When anatase (titania) is calculated with HSE06, the V/N is 11.3 Å^3/atom. Experimentally, it has a volume of 12.01 Å³/atom (diffraction).
We ran GFN1-xTB (tight binding) on chalcopyrite AlGaAs$_2$ (#122) and found that its V/N is 22.8 Å^3/atom.
When α-tin(II) selenide (#62) is calculated with rev-vdW-DF2, the V/N is 27.3 Å^3/atom. Measurements on SnSe (Fm-3m) find a volume of 27.27 Å³/atom (diffraction).
We ran r²SCAN on MoCdNaF$_6$ (#149) and found that its V/N is 14.4 Å^3/atom.
We ran r2SCAN+rVV10 on SrPtSn (Pnma) and found that its V/N is 24.0 Å^3/atom. When it is measured, the volume is 23.97 Å³/atom (diffraction).
When AlMo$_2$Nb (#123) is calculated with LDA, the V/N is 15.5 Å^3/atom.
We ran r2SCAN+U on vanadium monoxide (#160) and found that its V/N is 10.2 Å^3/atom. Experiment gives VO (Fm-3m) a volume of 8.57 Å³/atom (diffraction).
When half-Heusler HfNiSn (F-43m) (at 12 GPa) is calculated with PW91, the V/N is 17.6 Å^3/atom. In the lab, HfNiSn (F-43m) at ambient pressure shows a volume of 18.77 Å³/atom (diffraction).